Computed values

bismuth oxytelluride (Bi2O2Te) (I4/mmm) by a Pourbaix diagram (r²SCAN+rVV10, with tabulated energies of ions and oxides) -> peak proportion of atoms other than oxygen and hydrogen passing into solution or the gas phase in the −0.7 to 0.7 V window at pH 7 33 %, volume ratio of oxygen-containing solid products to the parent phase at its least stable potential between −0.7 and 0.7 V at pH 7 0.0, largest thermodynamic driving force for aqueous decomposition at pH 7 over the −0.7 to 0.7 V potential window 1.01 eV per atom
Pb2Bi2Se5 (P-3m1) by a Pourbaix diagram (r²SCAN+rVV10, with tabulated energies of ions and oxides) -> peak proportion of atoms other than oxygen and hydrogen passing into solution or the gas phase in the −0.7 to 0.7 V window at pH 7 67 %, volume ratio of oxygen-containing solid products to the parent phase at its least stable potential between −0.7 and 0.7 V at pH 7 0.0, largest thermodynamic driving force for aqueous decomposition at pH 7 over the −0.7 to 0.7 V potential window 0.63 eV per atom